Simulation summary

## Pd$_3$Se [Cmcm, no. 63]
optB88-vdW results
remark: doubtful: it includes the strain energy of another functional's geometry
formation energy: -0.09 eV per atom

## Pnma Sb2Se3(100) on P4/nmm LaOF(100)
r2SCAN+rVV10 with HSE06 band edges results
valence offset (film less substrate): 2.08 eV
conduction offset (film less substrate): -2.98 eV

## bilayer LaOI
r2SCAN+rVV10 results
remark: this method failed a lab check: normal stiffness
normal stiffness: 29.6 GPa/nm

## Sc$_4$Rh$_2$PdAu [R$\bar{3}$m, no. 166]
r²SCAN results
bulk modulus: 132 GPa

## copper(111) coating on β-gallia-structured gallium oxide (010)
r2SCAN+rVV10 results
remark: this method failed a lab check: a work of adhesion's change between two substrates
work of separation: 1.65 J/m²
work of adhesion (at most twice the metal's surface energy): 1.65 J/m²
contact angle: 96.2 degrees

## NH$_4$CaBr$_3$ [P2$_1$, no. 4]
r2SCAN+rVV10 results
hole mass (at 3° from a): 1.6 m_e
hole mass (along b): 2.8 m_e
hole mass (at 3° from the normal to the ab plane): 5.0 m_e

## C12H18BaN8O10 [C2]
r2SCAN+rVV10 results
mean Bader charge (Ba): 1.70 e
mean Bader charge (C): 0.66 e
mean Bader charge (O): -0.87 e
mean Bader charge (N): -0.74 e
mean Bader charge (H): 0.28 e

## C$_{12}$H$_{25}$NO$_{13}$ [P1, no. 1]
r2SCAN+rVV10 results
energy above hull: 193 meV/atom
cohesive energy: 4.40 eV/atom
density: 1.66 g/cm³

## SnGe$_7$ [Pmm2, no. 25]
r²SCAN results
lowest optical phonon at the zone centre (negative if imaginary): 61.77 cm⁻¹
mean lattice thermal conductivity at 300 K: 29.76 W/(m K)
mean lattice thermal conductivity at 300 K with a single isotope of each element: 32.61 W/(m K)
experiment: Ge0.875Sn0.125 (alloy, Fd-3m): thermal conductivity = 5.2 W/(m K) (film, 700 nm, 295 K, Raman thermometry)

## K$_2$RbSc$_3$S$_6$ [Cm, no. 8]
HSE results
calculated smallest direct gap: 3.452 eV

## SrCuScS$_3$ [Cmcm, no. 63], copper vacancy, at the defect's most favorable μ limit
r2SCAN with HSE06 band edges results
formation energy with Fermi level in mid gap: -0.09 eV

## La$_2$PdAuGe$_2$ [P$\bar{6}$m2, no. 187]
r²SCAN results
mean Bader charge (La): 1.65 e
mean Bader charge (Pd): -0.91 e
mean Bader charge (Au): -1.06 e
mean Bader charge (Ge): -0.66 e